| compound | space group | system | functional | remark | result | measured |
|---|---|---|---|---|---|---|
| Sr2NbN3 | C2/c, monoclinic | Sr_i | hybrid DFT (HSE06) | further charges may be stable | ε(+2/+1) − Ev 2.33 eV; Ec − ε(+2/+1) 1.03 eV; ε(+1/0) − Ev 2.60 eV; Ec − ε(+1/0) 0.76 eV | - |
| C in place of Ge at the interface of GeO2 on Ge(001) | - | 0.78×10¹⁴ per cm² | DFT (r2SCAN) | an idealized interface; this method failed its lab check | segregation energy relative to bulk germanium -0.89 eV; dopant-induced potential step at the GeO2/Ge interface (positive when GeO2 bands rise relative to Ge) -0.01 eV | - |
| IrTe2 | P-3m1, trigonal | - | r2SCAN+rVV10 | - | compression modulus 64 GPa | bulk modulus 126 GPa |
| LaPd2Zn | R-3m | - | DFT (r2SCAN) | - | La 5d projected DOS at the Fermi level (states/eV per La atom) 0.71; La 4f projected DOS at the Fermi level (states/eV per La atom) 0.072; Pd 4d projected DOS at the Fermi level (states/eV per Pd atom) 0.15; Zn 3d projected DOS at the Fermi level (states/eV per Zn atom) 0.012 | - |
| C5H9N2O4P | P21, monoclinic | - | r2SCAN+rVV10 | - | Vzz at the P nucleus -2.54 ×10²¹ V/m²; P quadrupolar asymmetry parameter ηQ 0.41 | - |
| Se-Ge glass (48 at.% Ge, balance Se) | - | - | r2SCAN+rVV10 | a learned potential made the glass | dielectric constant (electronic part) 11.0; total static dielectric constant 21.5 | - |
| In2BiSb | P-4m2, tetragonal | - | DFT-LDA | - | elastic constant C44 22.93 GPa; Poisson's ratio (Voigt–Reuss–Hill average) 0.317; aggregate compressional wave velocity VP 3.200 km/s; polycrystalline transverse sound velocity 1.655 km/s; Debye temperature (elastic) 167.7 K | - |
| V2FeIr9 | P4/mmm | - | DFT (r2SCAN) | - | density of states at the Fermi energy including spin-orbit interaction 0.69 per eV per atom; atomisation energy per atom including spin-orbit effects 6.35 eV/atom | - |
| SrZnIn | C2/m | - | DFT (r2SCAN) | - | intraband plasma frequency 3.67 eV; root-mean-square Fermi velocity 5.16 ×10⁵ m/s; λ × ρ0 21.0 ×10⁻¹⁶ Ω m²; minimum unscreened plasma frequency 3.04 eV; maximum plasma frequency 4.20 eV; product of bulk resistivity and mean free path (ρ0λ) along the optimal axis 16.9 ×10⁻¹⁶ Ω m² | - |
| NiCoF4 | Cmmm, orthorhombic | - | r2SCAN+U | - | m(Ni) -1.75 μB; m(Co) 2.64 μB | - |
| Ga2O3 glass | - | Te_Ga | hybrid DFT (HSE06) | this method failed its lab check; a learned potential made the glass; often metastable | σ[ε(+1/0)] over sites, level referenced to the VBM 0.20 eV | - |
| C10H10F6IN2P | C2/m, monoclinic | - | r2SCAN+D3(BJ) | - | V/N 11.8 Å³/atom | volume 12.43 Å³/atom (170 K, diffraction) |
| Ag2ZnSiSe4 | I-4 | - | r2SCANh | - | calculated minimum direct energy gap 2.03 eV; calculated SOC-corrected band gap 1.98 eV; theoretical density 5.39 g/cc; formation energy with respect to competing phases 2 meV atom⁻¹ | - |
| Mg4LiAg2 | R-3m, rhombohedral | - | hybrid DFT (HSE06) | - | calculated E_gap 0.00 eV | - |
| K2AgVCl6 | I4/m | - | r2SCAN+U+rVV10 | - | formation energy relative to the convex hull 4 meV atom⁻¹; theoretical density 3.04 g/cc | - |
| Y3Mg3RhPdCu | P-6, hexagonal | - | DFT (r2SCAN) | - | volume-specific absorption cross-section σ_abs/V of a small sphere in H₂O (400–700 nm) 20 μm²/μm³; volume-specific absorption cross-section σ_abs/V of a small sphere in H₂O (700–1350 nm) 5.3 μm²/μm³ | - |
| CdSiP2 | I-42d | - | LC-ωPBE | - | calculated minimum direct band gap 6.304 eV | smallest direct gap 2.65 eV (chalcopyrite, 293 K, thermoreflectance) |
| ScCuP2 | P4/nmm, tetragonal | - | DFT (r2SCAN) | - | Im ε_inter at ħω = 3 eV 15; Im ε_inter at ħω = 5 eV 7.9 | - |
| LaMg10Zn2 | Fmmm, orthorhombic | - | DFT (r2SCAN) | metallic, and in good metals electrons carry most of the heat | ratio of bulk to shear moduli (K/G) 1.34; longitudinal speed of sound 5.51 km/s; sound velocity vT (shear mode) 3.37 km/s; average speed of sound 3.72 km/s; Debye temp. 394 K; minimum lattice thermal conductivity κ_min 0.86 W/mK | - |
| Sr2Si3GeO10 | P-1, triclinic | - | DFT (PBEsol) | - | V/N 10.9 Å³/atom | - |
| ZnGa2O2 | P21/c | - | r2SCAN+rVV10 | - | V/N 14.1 Å³/atom | - |
| CuP4S3I | Cmce, orthorhombic | - | r2SCAN+rVV10 | - | ratio of bulk to shear moduli (K/G) 1.60; longitudinal speed of sound 2.98 km/s; sound velocity vT (shear mode) 1.74 km/s; average speed of sound 1.93 km/s; Debye temp. 199 K; minimum lattice thermal conductivity κ_min 0.43 W/mK | - |
| Y3Sn7 | Cmmm | - | DFT (r2SCAN) | - | Y 4d projected DOS at the Fermi level (states/eV per Y atom) 0.36; Sn 5s projected DOS at the Fermi level (states/eV per Sn atom) 0.049; Sn 5p projected DOS at the Fermi level (states/eV per Sn atom) 0.25 | - |
| TaPt3Cu | C2/c, monoclinic | - | DFT (r2SCAN) | - | Im ε_inter at ħω = 3 eV 19; Im ε_inter at ħω = 5 eV 10 | - |